Simulation summary

We ran an estimate of Eu²⁺'s light (r²SCAN+U ΔSCF and a learned potential's force constants, scaled to measurement) on cubic RbKSiF₆ (space group F4̄3m) (site: Rb) and found that its estimated photon energy of the 5d–4f luminescence of divalent europium is 3.71 eV.